Task: estimate the GW (G₀W₀@PBE) result for rock-salt PbTe (Fm-3m) (+1% biaxial strain in the (001) plane).
Answer: computed band-gap energy 1.09 eV
When unstrained PbTe (rock salt, Fm-3m) is measured, the band gap is 0.19 eV (4 K, earlier experiment).

Q: What does LAK give for zinc-blende InAs (F-43m)?
A: The computed band-gap energy is 0.59 eV.
Experiment gives InAs (F-43m) a band gap of 0.36 eV (zinc blende).

Q: What does r2SCAN give for GdPd6Ag (P4/mmm)?
A: The computed band-gap energy is 0.00 eV.

Q: What does HSE06+D3 give for ZrOS (P3m1)?
A: The computed band-gap energy is 2.41 eV.

Q: What does HSEsol give for orthorhombic FeSe2?
A: The computed band-gap energy is 1.47 eV.
Experimentally, it has a band gap of 0.9 eV.

Task: estimate the r2SCAN result for LiEu2In (Fm-3m).
Answer: computed band-gap energy 0.00 eV

Task: estimate the HSE06@PBE result for ZnTe.
Answer: computed band-gap energy 1.90 eV
When ZnTe (F-43m) is measured, the band gap is 2.28 eV (cubic, 300 K, direct).

Q: What does HSE06 give for ScGaCl4 (P2/c)?
A: The computed band-gap energy is 3.80 eV.

Task: estimate the r²SCAN+rVV10 result for a two-dimensional crystal of TiFeCl6 (R3) (layer number N = 1) (remark: doubtful: the cells may be in different spin or electronic states, so their differences needn't come from the stated change).
Answer: computed band-gap energy 0.00 eV

Q: What does HSEsol give for Pb2SnTiO6 (P4mm) ((001) in-plane biaxial strain of +2%, no out-of-plane cell relaxation)?
A: The computed band-gap energy is 3.30 eV.

Task: estimate the HSE06 result for Cu2ZnTiS4 (I-42m).
Answer: computed band-gap energy 1.65 eV

Q: What does PBE0@PBE give for a two-dimensional crystal of SnPtSeS3?
A: The computed band-gap energy is 2.45 eV.

Q: What does HSE06 give for K4AgGaS4 (I222)?
A: The computed band-gap energy is 3.21 eV.

Q: What does PBE give for MgRuP2 (R3m) (P = 3 GPa)?
A: The computed band-gap energy is 0.00 eV.

Task: estimate the WC result for hexagonal diamond Si (P63/mmc).
Answer: computed band-gap energy 0.37 eV
Measurements on it find an optical gap of 1.2 eV (4H, single crystal).

Q: What does r²SCAN+rVV10 give for KNbTe2 (P-6m2)?
A: The computed band-gap energy is 0.74 eV.

Task: estimate the HSE06 result for Zn2AsPSe6 (P31m).
Answer: computed band-gap energy 1.49 eV

Q: What does r2SCAN give for Li7Si2O6(AsO4) (Pmn2_1)?
A: The computed band-gap energy is 5.58 eV.

Q: What does RPBE give for B8N7P (Cm)?
A: The computed band-gap energy is 0.89 eV.

Task: estimate the r2SCAN result for a RbPb2AsBr2(11-20) slab (P-6m2) (6.4 Å thick layer).
Answer: computed band-gap energy 0.85 eV

Task: estimate the r²SCAN+rVV10 result for TlCu3TiSe4 (P-43m).
Answer: computed band-gap energy 1.49 eV

Task: estimate the r2SCAN result for Li2BaTiO4 (Ama2).
Answer: computed band-gap energy 5.17 eV

Task: estimate the GW (G₀W₀@PBE) result for sellaite (MgF2).
Answer: computed band-gap energy 11.38 eV
In the lab, it shows a band gap of 12.2 eV.

Q: What does PBEsol give for L12 ScAl3 (Pm-3m) ((110)-plane biaxial strain: -4.5%)?
A: The computed band-gap energy is 0.00 eV.